| compound | symmetry | case | theory | remark | result | experiment |
|---|---|---|---|---|---|---|
| hexagonal ZrNb$_{4}$O$_{8}$ | P6$_{3}$/mmc | - | r²SCAN | - | theoretical density 6.19 g cm⁻³; atomization energy per atom 6.97 eV atom⁻¹ | - |
| tetragonal KRhGe | P4/nmm | - | r2SCAN, from the Fermi surface | - | average plasma frequency 1.84 eV | - |
| Sr3Pb5TeBr14 | Cm | - | HSE06+D3 | - | calculated VBM–CBM gap 2.6 eV | - |
| layered LiCoO₂ | - | -3% biaxial strain in the (10-10) plane | HSE06 | - | calculated E$_{g}$^dir 4.370 eV | - |
| trigonal MgPtTe$_{2}$Br$_{2}$ | P3m1 | - | r2SCAN+rVV10 | - | average volume per atom 28 Å³ per atom | - |
| orthorhombic Ta₂MoCN₂ | Amm2, orthorhombic | - | PBE | - | density of states within about 0.2 eV of the Fermi energy 0.179 states/eV per atom | - |
| rhombohedral VReNi$_{3}$Si | R3m | - | r²SCAN | - | net magnetic moment μ 0.2 μB per atom | - |
| tetragonal ordered Hf$_{0.75}$Ti$_{0.25}$H$_{2}$ | I4/mmm | - | TPSS | doubtful: it includes the strain energy of another functional's geometry | E$_{f}$ -0.5 eV atom⁻¹ | - |
| SrPb | Cmcm | - | LDA | - | average volume per atom 34 Å³ per atom | volume = 35.66 Å³/atom (diffraction) |
| half-Heusler HfPtGe | F-43m | -1% biaxial strain in the (110) plane | MACE-MPA-0 (machine-learned potential) | - | average volume per atom 19 Å³ per atom | - |
| cubic SrSi$_{2}$ | - | - | PBE | - | calculated highest occupied to lowest unoccupied eigenvalue gap 0.000 eV | - |
| trigonal ZrGeC$_{2}$ | P3m1 | - | PBEsol | - | C$_{33}$ 209.9 GPa; C$_{44}$ 37.22 GPa; isotropic Poisson ratio (VRH) 0.339; longitudinal sound velocity v$_{l}$ (polycrystalline) 6.360 km/s; polycrystalline shear wave velocity 3.138 km/s; Debye temperature from elastic wave velocities 434.1 K | - |
| RaPb2Cl6 | P321 | - | the Bethe-Salpeter equation (on r2SCAN's bands) | - | BSE binding energy of the lowest singlet exciton 0.414 eV; splitting between the lowest singlet and the lowest bright exciton 0.000 meV; total oscillator strength of the first bright excitonic transition 0.96 per nm³; f$_{osc}$ (first bright exciton, optimal polarization) 2.9 per nm³; singlet–triplet energy gap ΔE$_{ST}$ 305.0 meV | - |
| TlSe-type KInS$_{2}$ | - | - | a Pourbaix diagram (r2SCAN, with tabulated energies of ions and oxides) | - | highest atomic fraction in aqueous or gaseous species (excluding O and H atoms) at pH 7 over the potential range −0.7 to 0.7 V 75 %; volume ratio of oxygen-containing solid products to the parent phase at its least stable potential between −0.7 and 0.7 V at pH 7 0.6; largest thermodynamic driving force for aqueous decomposition at pH 7 over the −0.7 to 0.7 V potential window 2.10 eV atom⁻¹ | - |
| Na4LiMg2AlF12 | P-1 | - | r²SCAN | - | static k value 7 | - |
| ZnBe2O3 | Cmc21 | - | r²SCAN | - | average volume per atom 8 Å³ per atom | - |